What is the electron affinity of thorium (Th)? It is 0.61 eV. The measured electron affinity of germanium (Ge) is 1.23 eV. The electron affinity of the lanthanum (La) atom is 0.56 eV. The measured electron affinity of tellurium (Te) is 1.97 eV. The electron affinity of gold (Au) is 2.31 eV. For thallium (Tl), the electron affinity is 0.32 eV. What is the electron affinity of beryllium (Be)? It is zero or negative, since the atom doesn't bind an extra electron. Uranium (U)'s electron affinity is 0.31 eV. Tables give the electron affinity of lead (Pb) as 0.36 eV.